First-principles data

Pt3Pb4Bi (P6_3/mmc) | r²SCAN | magnetic moment 0.0 μB/atom
Ti (P6/mmm), +1% uniaxial strain along [1-100], other dimensions held | EAM (force field) | energy relative to the unstrained structure 0.990 meV/atom | uniaxial stress (tension positive) 1.726 GPa
HfO2: the (−111) surface of monoclinic HfO2 with 2 Cl, 2 F and 2 H added, structure 1c8206 | PBEsol | energy referenced to the starting point -0.38 eV
CaGaSiH (P3m1), +3% biaxial strain in the (0001) plane | PBEsol | B0 47 GPa
SiH3N(CH3)2 at a temperature of 120 °C | B3LYP-D3(BJ) | ΔEr on the oxide surface -0.63 eV
AlB2-type niobium diboride (P6/mmm), +2% uniaxial strain along [11-20] | PBEsol | softest optical mode frequency at q = 0 (negative if unstable) 412.7 cm^-1 | electron-phonon coupling constant λ 0.663 | mean free path of electrons at 300 K 7.943 nm; vs experimental value: unstrained NbB2 (P6/mmm): electron–phonon coupling constant 0.36 (polycrystal, by McMillan's formula, McMillan formula from calorimetric Tc and Debye temperature)
YbLuNi2 (Fm-3m) | a learned potential, quasi-harmonic to first order, on a structure that the potential relaxed and DFT didn't | mean linear thermal expansivity at 300 K calculated with a machine-learned force field (MLFF) 12.7 ×10⁻⁶ K⁻¹ | linear thermal expansivity α averaged over 300–1000 K with a machine-learned force field 12.9 ×10⁻⁶ K⁻¹ | average Grüneisen parameter at 300 K from a machine-learning potential 1.57 | MLIP-predicted isochoric thermal pressure coefficient at 300 K 3.56 MPa/K | linear thermal expansion coefficient along the a axis at 300 K from a machine-learning potential 12.7 ×10⁻⁶ K⁻¹ | linear thermal expansion coefficient along the b axis at 300 K from a machine-learned potential 12.7 ×10⁻⁶ K⁻¹
Na3Fe2O5 (P1) | r2SCAN+U | calculated density 4.03 g cm⁻³
ordered Mg0.5Zn0.5Se (R-3m) | r²SCAN | E_form -1.0 eV atom⁻¹
IrCoCu2Al4 (Cmm2), neutral Ir-on-Cu antisite, 32-atom cell, from the pure elements | PBE | E_form -0.4 eV
HfPt3S3Se5 (Pm), isolated sheet, 1 layer | PBE+D3(BJ) | cleaving energy 0.5 J/m²
LuAuGe (P6_3mc), at 4 GPa | r²SCAN (remark: doubtful) | mean density of states in a window of roughly ±0.2 eV centred on EF 0.104 states/eV per atom
Eu3TlO (Pm-3m) | r²SCAN | calculated density 8.79 g cm⁻³ | decomposition energy (negative if stable) -25 meV/atom | cohesive energy Ec 3.78 eV atom⁻¹ | total DOS at the Fermi energy 1.48 per eV per atom
LaBiF8 (Cccm) | r²SCAN | magnetic moment 0.0 μB/atom
cubic diamond (carbon), +0.8% biaxial strain in the (001) plane | PBE | mean atomic volume 6 Å³/atom; vs experimental value: unstrained C (Fd-3m): volume 5.67 Å³/atom (313 K, diffraction)
ordered Cd0.5Zn0.5S (P-4m2), at 0.5 GPa | GW (G0W0 from PBE) | calculated smallest valence-to-conduction band gap at the same k-point 2.416 eV